DFT results

| Formula | Space group | Case | Functional | Result | measured |
|---|---|---|---|---|---|
| Zn₃BiI₃ | Pm | - | HSE12s | theoretical lowest direct band-gap energy E_dir 1.050 eV | - |
| BaSr₂Zn₃O₆ | C2 | at 6 GPa | HSE06 | theoretical lowest direct band-gap energy E_dir 4.124 eV | - |
| Li₄SrSb₂ | R3̄m | +1.5% shear strain between [1-100] and [0001] | HSE06 | theoretical lowest direct band-gap energy E_dir 2.054 eV; strain energy 0.330 meV atom⁻¹; shear stress component 0.305 GPa | - |
| RbNaTeCl6 | P312 | - | DD-RSH-CAM | theoretical lowest direct band-gap energy E_dir 5.519 eV | - |
| Zn₃SbI₃ | Pm | - | HSE06 | theoretical lowest direct band-gap energy E_dir 1.880 eV | - |
| Na₂SrPbCl₆ | R3 | - | optB86b-vdW | theoretical lowest direct band-gap energy E_dir 4.285 eV | - |
| Pb₄CdSTe₄ | R3̄m | -0.8% biaxial strain in the (0001) plane | HSE06 | theoretical lowest direct band-gap energy E_dir 1.114 eV; strain energy 0.880 meV atom⁻¹; mean in-plane stress σ∥ (positive = tensile) -0.565 GPa | - |
| ordered Mg₀.₅Hg₀.₅S | Cm | (010) surface plane, 6.2 Å film | sX-LDA | theoretical lowest direct band-gap energy E_dir 2.500 eV | - |
| YScN₂ | R3̄m | (101̄0) surface plane, 3.8 Å film | HSE06 | theoretical lowest direct band-gap energy E_dir 2.797 eV | - |
| SbSeCl | C2/m | +3% biaxial strain in the (100) plane, other dimensions held | LDA | theoretical lowest direct band-gap energy E_dir 1.160 eV | - |
| ScMgAlO₄ | R3m | - | HSE12s | theoretical lowest direct band-gap energy E_dir 6.476 eV | - |
| IAtCl₂ | P1̄ | - | HSE06+D3 | theoretical lowest direct band-gap energy E_dir 1.507 eV | - |
| Mg3ZnO4 | Cmmm | - | GW (G0W0 from HSE06) | theoretical lowest direct band-gap energy E_dir 6.584 eV | - |
| Na₂SrSnTe₄ | I4̄2m | - | HSE06 | theoretical lowest direct band-gap energy E_dir 1.160 eV | - |
| ScInAlN₃ | P3m1 | +2% biaxial strain in the (0001) plane, other dimensions held | RS-DDH | theoretical lowest direct band-gap energy E_dir 3.084 eV | - |
| AgGaTe2 | I-42d | -2.25% uniaxial strain along [110], other dimensions held | GW (G0W0 from HSE06) | theoretical lowest direct band-gap energy E_dir 1.508 eV | unstrained AgGaTe2 (I-42d): band gap 1.32 eV |
| MgZnSe2 | R3m | -2.4% biaxial strain in the (0001) plane | MGGAC | theoretical lowest direct band-gap energy E_dir 3.153 eV | - |
| wurtzite CdS | P63mc | -2.25% uniaxial strain along [1-100] | HISS+SOC | theoretical lowest direct band-gap energy E_dir 2.629 eV; strain energy 2.217 meV atom⁻¹; axial stress under uniaxial loading (tensile positive) -1.215 GPa | unstrained CdS (greenockite, P63mc): band gap 2.4 eV |
| C6H6BFO2 | P21/c | +2% biaxial strain in the (010) plane | RS-DDH | theoretical lowest direct band-gap energy E_dir 6.669 eV | - |
| LiAlO₂ (lithium aluminium oxide) | I4̄2d | - | BLYP | theoretical lowest direct band-gap energy E_dir 5.639 eV | - |
| Ge₄SPoTe₂ | Fmm2 | +2.4% biaxial strain in the (001) plane | HSE06 | theoretical lowest direct band-gap energy E_dir 0.616 eV; strain energy 7.580 meV atom⁻¹; mean in-plane stress σ∥ (positive = tensile) 1.779 GPa | - |
| Mg₂GeTe₄ | I4̄2m | - | RS-DDH | theoretical lowest direct band-gap energy E_dir 2.278 eV | - |
| Ti2PtNiSi2 | R3m | - | B3LYP | theoretical lowest direct band-gap energy E_dir 2.246 eV | - |
| YAgO2 | P63/mmc | at 4 GPa | SOGGA11-X | theoretical lowest direct band-gap energy E_dir 6.426 eV | - |
| ordered Hg₀.₂₅Cd₀.₇₅Te | I4̄2m | - | HSE06 | theoretical lowest direct band-gap energy E_dir 1.083 eV | Hg0.25Cd0.75Te (alloy, F-43m): optical gap 1.15 eV (film, electrodeposited as x = 0.72, annealed at 300 C with Hg loss, optical absorption) |
| ordered KNaSe₀.₅Te₀.₅ | P4mm | - | MGGAC | theoretical lowest direct band-gap energy E_dir 3.284 eV | - |
| YScIn₂N₄ | Pmm2 | - | HSE06 | theoretical lowest direct band-gap energy E_dir 2.634 eV | - |
| PbBiO2F | P21/m | +1.5% uniaxial strain along [001] | HSE06 | theoretical lowest direct band-gap energy E_dir 3.398 eV | - |
| ordered In₀.₆Al₀.₄P₀.₈Sb₀.₂ | Imm2 | -0.8% uniaxial strain along [100] | HSE06 | theoretical lowest direct band-gap energy E_dir 1.273 eV; strain energy 0.513 meV atom⁻¹; axial stress under uniaxial loading (tensile positive) -0.822 GPa | - |
| NiAs-type baria | P6₃/mmc | started as P63/mmc | HISS+SOC | theoretical lowest direct band-gap energy E_dir 4.430 eV | BaO (NaCl type, Fm-3m): smallest direct gap 3.98 eV (single crystal, 2 K, direct gap at X point) |
| SnS (stannous sulfide) | P4/nmm | (001) surface plane, 17.2 Å film | PBEsol | theoretical lowest direct band-gap energy E_dir 0.712 eV | bulk SnS (orthorhombic puckered-layer (Pmcn), Pnma): smallest direct gap 1.28 eV (300 K, polarized reflection/transmission) |
| ordered GeSe₀.₅Te₀.₅ | Pmn2₁ | -1.2% biaxial strain in the (010) plane | r2SCAN+rVV10 | theoretical lowest direct band-gap energy E_dir 0.640 eV | - |